DFT results

We ran r²SCAN on tetragonal CuPd4Fe3 in I4/mmm, no. 139 and found that its atomic volume is 14 A^3/atom.

When Al3ReO8 in Cmmm is calculated with r²SCAN, the atomic volume is 9 A^3/atom.

We ran r²SCAN on tetragonal Fe2Nd2O3Se2 in I4/mmm, no. 139 and found that its atomic volume is 17 A^3/atom.

When trigonal Al9CuRh2 in P-3m1, no. 164 is calculated with HSE06, the atomic volume is 15 A^3/atom.

When Pb4(BO3)2(SO4) (P21/c) is measured, the volume is 14.55 Å³/atom (294 K, diffraction). We ran vdW-DF-cx on Pb4(BO3)2(SO4) in P21/c and found that its atomic volume is 15 A^3/atom.

When cubic Ga5Ni6Sc2 in Pm-3, no. 200 is calculated with r²SCAN, the atomic volume is 13 A^3/atom.

When SnPt2S3Se3 in P3m1 is calculated with vdW-DF-C09, the atomic volume is 21 A^3/atom.

We ran PET-MAD-S 1.6 (machine-learned potential) on orthorhombic ZnAuCsTe2 in Cmme, no. 67 and found that its atomic volume is 35 A^3/atom.

When orthorhombic Cr3AgO9 in C2221, no. 20 is calculated with r2SCAN+U, the atomic volume is 15 A^3/atom.

When tetragonal Sr6RbN12 in I4/mmm, no. 139 is calculated with r2SCAN+rVV10, the atomic volume is 17 A^3/atom.

We ran MACE-MPA-0 (machine-learned potential) on CuNiPt6 in I4/mmm and found that its atomic volume is 15 A^3/atom.

We ran r2SCAN+rVV10 on tetragonal K5Se3 in I4/m, no. 87 and found that its atomic volume is 31 A^3/atom.

We ran r²SCAN on monoclinic Ni2La3 in C2/m, no. 12 and found that its atomic volume is 26 A^3/atom.

When Pd (Fm-3m) is measured, the volume is 14.75 Å³/atom (diffraction). We ran PET-OMAD-S (machine-learned potential) on rhombohedral palladium (Pd) in R-3m, no. 166 and found that its atomic volume is 15 A^3/atom.

We ran r²SCAN on ScCrZn4 in F-43m and found that its atomic volume is 15 A^3/atom.

We ran r²SCAN on Pd2TiGe in I4/mmm and found that its atomic volume is 15 A^3/atom.